{"compound": "C13H7Cl2N2O2", "space_group": "No. 2", "method": "r²SCAN+rVV10", "me* [m_0]": 11.00}
{"compound": "NaRhZrO4", "space_group": "No. 74", "system": "interstitial O", "method": "r²SCAN with HSE06 band edges", "E_ZPL (electron capture, initial charge 0) [eV]": 1.67, "classical barrier for nonradiative electron capture in the 0 charge state [eV]": 0.00}
{"compound": "NdSiBO5", "space_group": "No. 144", "method": "hybrid DFT (HSE06)", "remark": "4f levels left out", "calculated minimum direct energy gap [eV]": 7.27, "calculated SOC-corrected band gap [eV]": 7.21}
{"compound": "Ca3CrN3", "space_group": "No. 63", "method": "DFT (r2SCAN)", "high-frequency edge of the phonon DOS [1/cm]": 827, "maximum longitudinal phonon frequency at the Gamma point [1/cm]": 820, "mean vibrational frequency [1/cm]": 320, "Debye temperature from the first moment of the phonon density of states [K]": 614, "maximum phonon gap width Δω_max [1/cm]": 135, "zero-point vibrational energy [meV/atom]": 59.5}
{"compound": "La2Pd2Au", "space_group": "No. 127", "method": "DFT (r2SCAN)", "zz component of the La electric-field-gradient tensor in its principal axis system [×10²¹ V/m²]": -3.81, "magnitude of e²qQ/h at the La site [MHz]": 19.0, "maximum lanthanum nuclear quadrupole resonance (NQR) frequency [MHz]": 4.05, "zz component of the Pd electric-field-gradient tensor in its principal axis system [×10²¹ V/m²]": 11.4, "η of the EFG at Pd": 0.43}
{"compound": "La3ScO", "space_group": "Pm-3m", "method": "DFT (PBEsol)", "mean atomic volume [Å³/atom]": 25.6}
{"compound": "FePd14Pt", "space_group": "Amm2", "method": "DFT (r2SCAN)", "average Bader charge of Fe [e]": 0.91, "average Bader charge of Pd [e]": -0.04, "average Bader charge of Pt [e]": -0.37}
{"compound": "CrNi4Ru", "space_group": "No. 12", "method": "DFT (r2SCAN)", "magnitude of e²qQ/h at the Ru site [MHz]": 25.2, "maximum ruthenium nuclear quadrupole resonance (NQR) frequency [MHz]": 6.97}
{"compound": "ordered Mg2.5Zn2.5Pd", "space_group": "No. 71", "method": "DFT (r2SCAN)", "reflectivity at 450 nm [%]": 69, "reflectivity at 550 nm [%]": 68, "reflectivity at 633 nm [%]": 73, "reflectivity at 650 nm [%]": 73}
{"compound": "Na2Zn2PAs", "space_group": "No. 187", "method": "hybrid DFT (HSE06)", "calculated bandgap [eV]": 1.54}
{"compound": "IrTeSe", "space_group": "P3m1", "method": "r²SCAN+rVV10", "worst-axis ρ0λ [×10⁻¹⁶ Ω m²]": 19.4}
{"compound": "LiSr2C3H", "space_group": "No. 127", "method": "hybrid DFT (HSE06)", "calculated minimum direct energy gap [eV]": 2.37, "calculated SOC-corrected band gap [eV]": 1.95}
{"compound": "α-strontium metatantalate", "method": "DFT (PBEsol)", "calculated bandgap [eV]": 3.36, "experiment": "band gap 4.4 eV (powder, diffuse-reflection absorption spectroscopy)"}
{"compound": "YTa7O19", "space_group": "P-6c2", "method": "DFT (r2SCAN)", "E above hull [meV/atom]": 0.0, "crystal binding energy relative to isolated atoms [eV per atom]": 7.41, "ρ [g/cm3]": 8.29, "E_form (SOC) [eV per atom]": -3.196}
{"compound": "K6CoSe4", "space_group": "No. 186", "method": "r²SCAN+rVV10", "K root mean square displacement (1D RMSD) at 298 K [Å]": 0.156, "Co root mean square displacement (1D RMSD) at 298 K [Å]": 0.120, "Se root mean square displacement (1D RMSD) at 298 K [Å]": 0.131}
{"compound": "Zn3BeTe4", "space_group": "No. 121", "method": "r²SCAN0", "calculated bandgap [eV]": 3.67}